Calculated properties

Q: What does DFT-HSE06 give for Cd7ZnS7Se (space group R3m)?
A: The computed smallest direct gap is 2.106 eV.

Task: estimate the AM05 result for HgZn4Te5 (space group R3m) (at 1.5 GPa).
Answer: computed smallest direct gap 0.474 eV

Q: What does B3PW91 give for Si2H2Cl4 (space group P21/c) (on the lattice of Ge2H2Cl4)?
A: The computed smallest direct gap is 6.167 eV.

Q: What does r2SCAN0 give for HgSc2Se2Te2 (space group C2)?
A: The computed smallest direct gap is 2.931 eV.

Q: What does r2SCAN+D3(BJ) give for LiVF6 (space group C2/m)?
A: The computed smallest direct gap is 3.428 eV.

Q: What does DFT-r2SCAN give for KInSe2 (space group P-3m1)?
A: The computed smallest direct gap is 1.878 eV.
In experiments on KInSe2 (C2/c), the band gap is 2.71 eV (film, UV/visible spectroscopy).

Task: estimate the r2SCANh result for RbNaZn2As2 (space group P-3m1).
Answer: computed smallest direct gap 1.344 eV

Task: estimate the DFT-r2SCAN result for Pb2CdSn2S5 (space group R-3m).
Answer: computed smallest direct gap 0.484 eV

Q: What does DFT-HSE06 give for Fr2NbSeBr5 (space group I4mm)?
A: The computed smallest direct gap is 2.494 eV.

Task: estimate the DFT-r2SCAN result for KRhSe2 (space group R3m) (-1.5% biaxial strain in the (0001) plane).
Answer: computed smallest direct gap 1.239 eV

Q: What does HISS give for C6H16Al2Cl4N2 (space group P-1) (-1% uniaxial strain along [010])?
A: The computed smallest direct gap is 7.959 eV.

Q: What does TASK give for Cs3TaS2Se2 (space group Fmm2) (+2% biaxial strain in the (001) plane)?
A: The computed smallest direct gap is 3.641 eV.

Q: What does r2SCANh give for MgZnSe2 (space group R-3m)?
A: The computed smallest direct gap is 1.762 eV.

Task: estimate the AM05 result for YGeNO2 (space group Imma).
Answer: computed smallest direct gap 1.716 eV

Q: What does DFT (LDA) give for BeCu2SiS4 (space group I-42m) (+3% biaxial strain in the (100) plane, other dimensions held)?
A: The computed smallest direct gap is 1.167 eV.

Task: estimate the r2SCAN0 result for Cd2HgS3 (space group Cc).
Answer: computed smallest direct gap 2.461 eV

Task: estimate the DSH result for C6H18SSi2 (space group C2/c) (at 8 GPa).
Answer: computed smallest direct gap 7.481 eV

Task: estimate the GW (G0W0 from r2SCAN) result for Bi4Te4SeS (space group P2/m) (-1.5% uniaxial strain along [010]).
Answer: computed smallest direct gap 0.754 eV

Task: estimate the MS0 result for As2S3 (arsenic trisulfide) (space group C2/m) (on the lattice of As2Se3).
Answer: computed smallest direct gap 0.982 eV
In experiments on unstrained As2S3 (phase not stated), the smallest direct gap is 2.9 eV (single crystal, optical absorption and reflectivity).

Task: estimate the DFT-r2SCAN result for CdV2O6 (cadmium metavanadate) (space group Amm2) (on the lattice of ZnV2O6).
Answer: computed smallest direct gap 2.016 eV

Q: What does DFT-HSE06 give for MgAgP (space group F-43m)?
A: The computed smallest direct gap is 0.786 eV.

Task: estimate the DFT (LDA) result for Cu4SiGeS6 (space group P1).
Answer: computed smallest direct gap 0.450 eV

Q: What does vdW-DF-cx give for the (11-20) surface plane of LiBC (lithium borocarbide) (space group P63/mmc) (5.5 Å film)?
A: The computed smallest direct gap is 0.864 eV.

Q: What does DFT (LDA) give for Ga3AlN3P (space group R3m)?
A: The computed smallest direct gap is 0.214 eV.